In the lab, YbIn3 (Pm-3m) shows a = 4.611 Å (diffraction). With MS2, we obtain for YbIn3 (No. 221) a length of lattice vector a of 4.560 Å.
Calculations on MgAg2Ga5 (No. 55) with DFT-PBEsol yield a length of lattice vector a of 5.608 Å, a b-axis length of 12.58 Å and a lattice parameter c of 3.939 Å.
Calculations on HgInTeI (P3m1) (-0.8% biaxial strain in the (0001) plane) with HSE06+D3 yield a length of lattice vector a of 4.303 Å, a lattice parameter c of 9.240 Å, a crystal density of 6.388 g/cm³, an average nearest-neighbor distance ⟨d_NN⟩ of 2.793 Å, a minimum first-shell distance around In of 2.668 Å and a maximum first-shell bond length around indium of 2.829 Å.
With DFT-r2SCAN, we obtain for NbSi (No. 65) a length of lattice vector a of 3.559 Å, a b-axis length of 4.681 Å, a lattice parameter c of 3.764 Å, a crystal density of 6.407 g/cm³ and an average nearest-neighbor distance ⟨d_NN⟩ of 2.590 Å.